Calculated properties

## Cd5OTe4 (space group I-4m2), -2.4% uniaxial strain along [001]
r2SCAN meta-GGA results
directionally averaged hole effective mass (harmonic mean): 0.799 m0
elastic strain energy: 1.485 meV atom⁻¹
axial stress under uniaxial loading (tensile positive): -0.636 GPa

## monoclinic zinc cadmium phosphide ZnCdP4 (space group Pc)
r²SCAN+D3(BJ)-ATM results
remark: doubtful
directionally averaged hole effective mass (harmonic mean): 0.596 m0

## trigonal zirconium tin selenide ZrSn2Se6 (space group P-3m1)
SG4 results
directionally averaged hole effective mass (harmonic mean): 0.267 m0

## triclinic C14H14Cl2N2OZn (space group P-1), at 3 GPa
HSE06+D3(BJ) results
remark: doubtful
directionally averaged hole effective mass (harmonic mean): 1.755 m0

## Rb2MgZnSTe2 (space group Cm)
GGA-PBEsol results
directionally averaged hole effective mass (harmonic mean): 0.521 m0
G_Hill: 11.51 GPa
Young's modulus (Voigt–Reuss–Hill average): 29.21 GPa
isotropic Poisson ratio (VRH): 0.268
longitudinal wave speed c_L in a polycrystal: 2.984 km s⁻¹

## orthorhombic titanium dichloride (space group Fmm2)
OFR2 results
remark: doubtful
directionally averaged hole effective mass (harmonic mean): 0.889 m0

## BaK2GeSSe3 (space group P1)
r2SCAN meta-GGA results
directionally averaged hole effective mass (harmonic mean): 1.446 m0

## monoclinic C16H6Cl2N4 (space group P21/c), at 1 GPa
DFT-LDA results
directionally averaged hole effective mass (harmonic mean): 1.883 m0

## tetragonal bismuth oxyselenide (space group I4/mmm), +2.25% shear strain between [001] and [100]
vdW-DF2 results
remark: doubtful: the gap is so narrow that the bands may be inverted
directionally averaged hole effective mass (harmonic mean): 0.550 m0
lab value: unstrained Bi2O2Se (I4/mmm): hole mass 0.3 m_e (single crystal, transverse, ARPES)

## MgCd2Zn2O5 (space group C2221)
TPSS results
remark: doubtful
directionally averaged hole effective mass (harmonic mean): 1.664 m0

## orthorhombic Rb2CdFCl3 (space group Immm)
r2SCAN meta-GGA results
remark: doubtful
directionally averaged hole effective mass (harmonic mean): 1.239 m0

## Pb3Hf2O7 (space group I4/mmm)
WC results
directionally averaged hole effective mass (harmonic mean): 0.523 m0

## hexagonal cesium rubidium sodium arsenide CsRbNaAs (space group P63mc), at 2 GPa
TASK results
remark: doubtful
directionally averaged hole effective mass (harmonic mean): 1.912 m0

## K2CdGeSe3S (space group Cmm2)
GGA-PBEsol results
remark: doubtful
directionally averaged hole effective mass (harmonic mean): 0.752 m0

## trigonal cesium rubidium platinum carbide CsRbPtC2 (space group P3m1)
GGA-PBEsol results
remark: doubtful
directionally averaged hole effective mass (harmonic mean): 0.346 m0

## tetragonal Cs2GeCl5Br (space group I4mm)
r2SCAN meta-GGA results
remark: doubtful
directionally averaged hole effective mass (harmonic mean): 1.544 m0